| Crystal | Symmetry | System | Functional | Result | expt. |
|---|---|---|---|---|---|
| Mo3Rh5Ti8 | No. 221 | - | DFT-r2SCAN | D_calc 8.24 g/cm^3; energy above the lowest-energy combination of other phases -63 meV/atom; energy of cohesion 5.75 eV atom⁻¹; electronic density of states at the Fermi level N(E_F) 0.264 per eV per atom | - |
| HfGeO4 | I-4m2 | (100) surface, 5.7 Å film | DFT-PBE | conduction band minimum below the vacuum level 3.72 eV | - |
| MoNbS4 | No. 12 | 2D slab, 2-layer stack | DFT (LDA) | energy of cleavage 0.35 J m⁻² | - |
| Al2CO | No. 187 | (11-20) slab, d_slab = 10.4 Å | DFT-PBE | average nearest-neighbor distance 1.950 Å; geometric slab thickness excluding atomic radii 8.979 Å; separation of the closest pair of atoms 1.889 Å | - |
| BiCdO2Cl | P21/m | - | DFT-r2SCAN | formation energy -1.35 eV atom⁻¹ | - |
| Y8Rh3Si8 | Pm | - | DFT-r2SCAN | max. atomic moment 0.25 μ_B; magnetization 0.06 T; magnitude of the spin polarisation P at the Fermi energy 31 %; energy gain of the FM state over the most stable alternative spin configuration 7 meV per magnetic atom | - |
| Au3InBi2 | P3m1 | - | r2SCAN with spin-orbit coupling | average band spin splitting at the Fermi energy calculated with r2SCAN 166 meV | - |
| RuPtAgAl | F-43m | - | PET-OMAD-S (machine-learned potential) | lowest optical phonon frequency at Γ (imaginary shown as negative) 140.3 1/cm | - |
| AuNa5Sb2 | No. 166 | - | G0W0 with spin-orbit coupling | computed energy gap 0.88 eV | - |
| W | No. 229 | +1% equibiaxial strain in (111) | MACE-MPA-0 (machine-learned potential) | strain energy per atom 5.435 meV/atom; ⟨σ_∥⟩ (tension positive) 5.347 GPa | - |
| LuN6ScW2 | No. 7 | - | DFT-HSE06 | computed smallest direct gap 2.16 eV; computed band gap with SOC 2.13 eV | - |
| ClI3Pt | No. 9 | - | r2SCAN+rVV10 | computed energy gap 0.59 eV | - |
| AlTaTiW | No. 216 | - | DFT-PBEsol | arithmetic mean of the Voigt and Reuss shear moduli 58.31 GPa; isotropic Young's modulus in the Voigt–Reuss–Hill (VRH) scheme 158.6 GPa; single-crystal elastic constant C11 228.4 GPa; single-crystal elastic constant C12 169.3 GPa; single-crystal elastic constant C44 91.65 GPa; ν_VRH 0.360 | - |
| Na2WTcO6 | P21/c | - | r2SCAN+U | max. atomic moment 1.50 μ_B; magnetization 0.00 T; energy gain of the FM state over the most stable alternative spin configuration -148 meV per magnetic atom | - |
| Ag2CuK3P2 | No. 12 | temperature: 300 | Boltzmann equation in PET-MAD, on a structure that the potential relaxed and DFT didn't | fractional contribution of the wave-like channel to κ_ph at T = 300 K from the BTE using a machine-learning potential (MLP) 16 %; MLIP-BTE ratio of four-phonon to total scattering for heat-conducting modes at T = 300 K 16 %; mean free path above which phonons carry half of the heat at 300 K (Boltzmann transport, machine-learned potential) 9.3 nm | - |
| BaCl2 | No. 164 | - | PBE+D3(BJ) | volume per atom 35.1 Å^3/atom | BaCl2 (Fm-3m): volume = 32.95 Å³/atom (diffraction) |
| BaCa3S4 | No. 123 | temperature: 300 | Boltzmann equation in PET-MAD, on a structure that the potential relaxed and DFT didn't | Tr(κ_L)/3 at 300 K (BTE, ML interatomic potential) 4.32 W/(m·K); κ_L along the highest-κ_L direction (BTE, MLIP, 300 K) 5.09 W/(m·K); smallest principal value of the MLIP-based BTE lattice thermal conductivity tensor at 300 K 2.79 W/(m·K); κ_ph anisotropy ratio (max/min, 300 K, MLFF + BTE) 1.82; isotropic average of κ_l at 300 K in the absence of isotopic disorder (MLFF-based Boltzmann transport calculation) 4.36 W/(m·K); mode-averaged relative phonon linewidth ⟨Γ/ω⟩ (MLFF + BTE, 300 K) 4.0 % | - |
| orthorhombic BaCeO3 | No. 62 | - | DFT-HSE06 | computed energy gap 4.13 eV | optical gap = 3.1 eV (powder, onset of absorption edge, air-annealed, optical transmission) |
| RbH8InN4 | P4/n | - | DFT-r2SCAN | computed energy gap 2.94 eV | - |
| SSeSn | - | 2D slab, bilayer, 180° twist, S on top of S | optB86b-vdW | binding energy per unit area between the two layers 0.320 J m⁻² | - |
| CrGeS3 | No. 148 | - | DFT-PBE | max. atomic moment 2.63 μ_B; magnetization 0.00 T; energy gain of the FM state over the most stable alternative spin configuration -27 meV per magnetic atom | - |
| Ga3AlO6 | R3 | +0.8% biaxial strain in the (0001) plane | DFT-r2SCAN | directional harmonic mean hole mass ⟨1/m_h*⟩⁻¹ 1.606 m0; strain energy per atom 2.122 meV/atom; ⟨σ_∥⟩ (tension positive) 4.298 GPa | - |
| MgAlSi | P4/nmm | - | DFT-PBEsol | lowest optical phonon frequency at Γ (imaginary shown as negative) 131.2 1/cm; phonon-limited in-plane resistivity ρ_ab at 300 K 8.019 μΩ cm; c-axis electron-phonon resistivity at 300 K 19.17 μΩ cm | - |
| Cs2HgSn | No. 63 | - | DFT-HSE06 | computed smallest direct gap 0.54 eV | - |
| BaO4Sb2 | No. 15 | - | DFT-r2SCAN | computed smallest direct gap 2.54 eV | - |
| RuIrZn2 | Fm-3m | - | DFT-r2SCAN | D_calc 13.04 g/cm^3; energy of cohesion 4.12 eV atom⁻¹; electronic density of states at the Fermi level N(E_F) 1.09 per eV per atom | - |
| AlPdY2 | No. 225 | - | DFT-r2SCAN | formation energy -0.61 eV atom⁻¹ | - |
| Al2Y | No. 227 | neutral Vac_Y, supercell of 24 atoms | WC | average DOS within approximately ±0.4 eV of the Fermi level 0.467 states/eV per atom | - |
| NaCu4S4 | P-3m1 | - | DFT-r2SCAN | D_calc 4.46 g/cm^3; energy above the lowest-energy combination of other phases 8 meV/atom; energy of cohesion 3.64 eV atom⁻¹; electronic density of states at the Fermi level N(E_F) 0.24 per eV per atom | - |
| CaNiO3 | No. 167 | - | DFT-r2SCAN | D_calc 4.86 g/cm^3; energy of cohesion 4.86 eV atom⁻¹ | - |
| hcp Ru | P63/mmc | at 9 GPa | PET-OMAD-S (machine-learned potential) | arithmetic mean of the Voigt and Reuss shear moduli 210.9 GPa; isotropic Young's modulus in the Voigt–Reuss–Hill (VRH) scheme 530.0 GPa; single-crystal elastic constant C11 645.4 GPa; single-crystal elastic constant C12 197.3 GPa; single-crystal elastic constant C13 219.0 GPa; single-crystal elastic constant C33 705.0 GPa | Ru (P63/mmc) at ambient pressure: shear modulus = 168.6 GPa, C11 = 576.3 GPa, C13 = 175 GPa (single crystal, 295 K, picosecond acoustics); Ru (cph, P63/mmc) at ambient pressure: Young's modulus = 417 GPa; Ru (hcp, P63/mmc) at ambient pressure: C12 = 187.8 GPa (single crystal, 298 K, adiabatic); Ru (hexagonal, P63/mmc) at ambient pressure: C33 = 640.5 GPa (single crystal, 293 K, ultrasonic) |
| Ca2EuO6Sb | No. 146 | - | the free ion's multiplets | effective magnetic moment of the free f ion at 300 K 3.1 μ_B | - |